We ran HSE on BaO3Sn2 (space group C2/c) (+0.75% shear strain between [001] and [010]) and found that its computed minimum direct energy gap is 2.261 eV.

When HgMg3Te4 (space group Amm2) (+2% uniaxial strain along [001], other dimensions held) is calculated with HSE, the computed minimum direct energy gap is 1.643 eV.

We ran DSH on GaAl4P5 (space group I-4m2) and found that its computed minimum direct energy gap is 2.647 eV.

When GaInS2Se (space group Cm) is calculated with HSE, the computed minimum direct energy gap is 1.491 eV and the hole eff. mass (directional harmonic avg.) is 0.864 m0.

When ZnO (space group P3m1) (-2.4% biaxial strain in the (0001) plane) is calculated with GW (G0W0@HSE06), the computed minimum direct energy gap is 2.978 eV. When unstrained ZnO (P63mc) is measured, the band gap is 3.37 eV (powder, 10 K, photoluminescence).

We ran HSE on AuPbCl3 (space group Pm) and found that its computed minimum direct energy gap is 4.381 eV.

We ran HSE06+D3(BJ) on AsCa2PS6 (space group R3) and found that its computed minimum direct energy gap is 3.420 eV.

When SrScAgS3 (space group Cmcm) is calculated with r2SCANh, the computed minimum direct energy gap is 2.448 eV.

We ran HSE on BePb3STe3 (space group R3m) and found that its computed minimum direct energy gap is 1.472 eV and its hole eff. mass (directional harmonic avg.) is 0.359 m0.

When GaBAs2 (space group R3m) (+1% biaxial strain in the (10-10) plane, other dimensions held) is calculated with HSE, the computed minimum direct energy gap is 0.999 eV.

When Al3InP4 (space group Pmm2) (on the lattice of InAl3As4) is calculated with DFT-LDA, the computed minimum direct energy gap is 1.531 eV.

When Pb7SSe5Te (space group R3m) is calculated with DFT-LDA, the computed minimum direct energy gap is 0.335 eV.